{"formula": "hexagonal CuN2STi4", "sg": "P-6m2, #187", "xc": "DFT-r2SCAN", "EFG V_zz (Cu) [×10²¹ V/m²]": -5.78, "EFG asymmetry parameter η at the Cu site": 0.00, "modulus of the copper nuclear quadrupole coupling e²Qq/h [MHz]": 30.8, "Cu NQR frequency ν_NQR (highest line) [MHz]": 15.4, "EFG V_zz (N) [×10²¹ V/m²]": 0.02, "EFG V_zz (S) [×10²¹ V/m²]": 3.64}
{"formula": "orthorhombic Ba2Ag5GaAl4 intermetallic", "sg": "Amm2, #38", "xc": "DFT-r2SCAN", "EFG V_zz (Ga) [×10²¹ V/m²]": 3.51, "EFG asymmetry parameter η at the Ga site": 0.06, "modulus of the gallium nuclear quadrupole coupling e²Qq/h [MHz]": 14.5, "Ga NQR frequency ν_NQR (highest line) [MHz]": 7.26, "EFG V_zz (Al) [×10²¹ V/m²]": -1.14, "EFG asymmetry parameter η at the Al site": 0.77}
{"formula": "rhombohedral Y2Pt2Zn15 intermetallic", "sg": "R-3m, #166", "xc": "DFT-r2SCAN", "EFG V_zz (Y) [×10²¹ V/m²]": -3.19, "EFG asymmetry parameter η at the Y site": 0.00}
{"formula": "rhombohedral SrAg2Se2 (strontium silver selenide)", "sg": "R-3m, #166", "xc": "DFT-r2SCAN", "EFG V_zz (Se) [×10²¹ V/m²]": -5.23, "EFG asymmetry parameter η at the Se site": 0.00}
{"formula": "monoclinic LaPtSnSi (lanthanum platinum tin silicide)", "sg": "P2_1/m, #11", "xc": "DFT-r2SCAN", "EFG V_zz (La) [×10²¹ V/m²]": 4.12, "EFG asymmetry parameter η at the La site": 0.71, "modulus of the lanthanum nuclear quadrupole coupling e²Qq/h [MHz]": 20.5, "La NQR frequency ν_NQR (highest line) [MHz]": 4.16, "EFG V_zz (Sn) [×10²¹ V/m²]": -9.53, "EFG asymmetry parameter η at the Sn site": 0.52}
{"formula": "orthorhombic BaSnBi intermetallic", "sg": "Cmcm, #63", "xc": "r²SCAN+rVV10", "EFG V_zz (Ba) [×10²¹ V/m²]": -0.42, "EFG asymmetry parameter η at the Ba site": 0.58, "modulus of the barium nuclear quadrupole coupling e²Qq/h [MHz]": 2.39, "Ba NQR frequency ν_NQR (highest line) [MHz]": 1.26, "EFG V_zz (Sn) [×10²¹ V/m²]": -22.9, "EFG asymmetry parameter η at the Sn site": 0.18}
{"formula": "monoclinic TlIn5Se7 (thallium indium selenide)", "sg": "P2_1/m, #11", "xc": "r²SCAN+rVV10", "EFG V_zz (Tl) [×10²¹ V/m²]": 5.77, "EFG asymmetry parameter η at the Tl site": 0.07}
{"formula": "CsNpO2(CO3)", "sg": "P63/mmc", "xc": "r²SCAN+U", "EFG V_zz (Cs) [×10²¹ V/m²]": 3.26, "EFG asymmetry parameter η at the Cs site": 0.26, "modulus of the cesium nuclear quadrupole coupling e²Qq/h [MHz]": 0.270, "Cs NQR frequency ν_NQR (highest line) [MHz]": 0.057, "EFG V_zz (C) [×10²¹ V/m²]": 2.85, "EFG asymmetry parameter η at the C site": 0.01}
{"formula": "orthorhombic CsYMnS3 (cesium yttrium manganese sulfide)", "sg": "Cmcm, #63", "xc": "r²SCAN+rVV10", "EFG V_zz (Cs) [×10²¹ V/m²]": 6.97, "EFG asymmetry parameter η at the Cs site": 0.31, "modulus of the cesium nuclear quadrupole coupling e²Qq/h [MHz]": 0.578, "Cs NQR frequency ν_NQR (highest line) [MHz]": 0.123, "EFG V_zz (Y) [×10²¹ V/m²]": 3.96, "EFG asymmetry parameter η at the Y site": 0.54}
{"formula": "TiRh6Al5", "sg": "Cmmm", "xc": "DFT-r2SCAN", "EFG V_zz (Ti) [×10²¹ V/m²]": 0.27, "EFG asymmetry parameter η at the Ti site": 0.67, "modulus of the titanium nuclear quadrupole coupling e²Qq/h [MHz]": 1.64, "Ti NQR frequency ν_NQR (highest line) [MHz]": 0.334}
{"formula": "tetragonal SrPdAgSi2 (strontium palladium silver silicide)", "sg": "I-4m2, #119", "xc": "DFT-r2SCAN", "EFG V_zz (Sr) [×10²¹ V/m²]": 0.61, "EFG asymmetry parameter η at the Sr site": 0.00, "modulus of the strontium nuclear quadrupole coupling e²Qq/h [MHz]": 4.48, "Sr NQR frequency ν_NQR (highest line) [MHz]": 0.747, "EFG V_zz (Pd) [×10²¹ V/m²]": 1.98, "EFG asymmetry parameter η at the Pd site": 0.00}
{"formula": "Ca6VO8", "sg": "I4/mmm", "xc": "r²SCAN+U", "EFG V_zz (V) [×10²¹ V/m²]": 10.1, "EFG asymmetry parameter η at the V site": 0.28, "modulus of the vanadium nuclear quadrupole coupling e²Qq/h [MHz]": 12.7, "V NQR frequency ν_NQR (highest line) [MHz]": 2.71}
{"formula": "monoclinic MgPd2Au2 intermetallic", "sg": "C2/m, #12", "xc": "DFT-r2SCAN", "EFG V_zz (Mg) [×10²¹ V/m²]": 0.14, "EFG asymmetry parameter η at the Mg site": 0.97, "modulus of the magnesium nuclear quadrupole coupling e²Qq/h [MHz]": 0.682, "Mg NQR frequency ν_NQR (highest line) [MHz]": 0.181}
{"formula": "cubic Lu2Ta2O7 (lutetium tantalum oxide)", "sg": "Fd-3m, #227", "xc": "DFT-r2SCAN", "EFG V_zz (Lu) [×10²¹ V/m²]": -23.1, "EFG asymmetry parameter η at the Lu site": 0.00, "modulus of the lutetium nuclear quadrupole coupling e²Qq/h [MHz]": 1946, "Lu NQR frequency ν_NQR (highest line) [MHz]": 417, "EFG V_zz (Ta) [×10²¹ V/m²]": 25.3, "EFG asymmetry parameter η at the Ta site": 0.00}
{"formula": "rhombohedral barium stannate (BaSnO3)", "sg": "R-3, #148", "xc": "DFT-r2SCAN", "EFG V_zz (O) [×10²¹ V/m²]": 5.75, "EFG asymmetry parameter η at the O site": 0.81, "modulus of the oxygen nuclear quadrupole coupling e²Qq/h [MHz]": 3.56, "O NQR frequency ν_NQR (highest line) [MHz]": 0.970, "lab value": "BaSnO3 (Pm-3m): quadrupole coupling = 6.1 MHz (for O, for ¹⁷O, by nuclear magnetic resonance)"}
{"formula": "monoclinic CsCuMnCl5 (cesium copper manganese chloride)", "sg": "C2/c, #15", "xc": "r²SCAN+U+rVV10", "EFG V_zz (Cs) [×10²¹ V/m²]": 5.22, "EFG asymmetry parameter η at the Cs site": 0.22, "modulus of the cesium nuclear quadrupole coupling e²Qq/h [MHz]": 0.433, "Cs NQR frequency ν_NQR (highest line) [MHz]": 0.092, "EFG V_zz (Cu) [×10²¹ V/m²]": -15.1, "EFG asymmetry parameter η at the Cu site": 0.01}